At the a Pourbaix diagram (r²SCAN+rVV10, with tabulated energies of ions and oxides) level, IrSbTe (P213) shows a highest atomic fraction in aqueous or gaseous species (excluding O and H atoms) at pH 1 over the potential range −0.7 to 0.7 V of 33 %, a PBR based on oxygen-containing solid products at the largest decomposition driving force (pH 1, −0.7 to 0.7 V) of 0.6 and a maximum Pourbaix decomposition energy at pH 1 from −0.7 to 0.7 V of 0.47 eV atom⁻¹.